Crystal  Space group  Theory  Result  experimental value
Li3BN2  P42/mnm  r²SCAN  CBM effective mass 0.75 m₀  -
Bi2BrCl5  C2/m  r²SCAN+D4  theoretical density 4.50 g cm⁻³  -
NdNi₂SnSb  P4/nmm  r²SCAN  E_form -0.67 eV atom⁻¹  -
NaAsSe₂  Cc  r²SCAN  mean atomic volume 26.8 Å³/atom  NaAsSe2 (Pc): volume 25.47 Å³/atom (100 K, diffraction)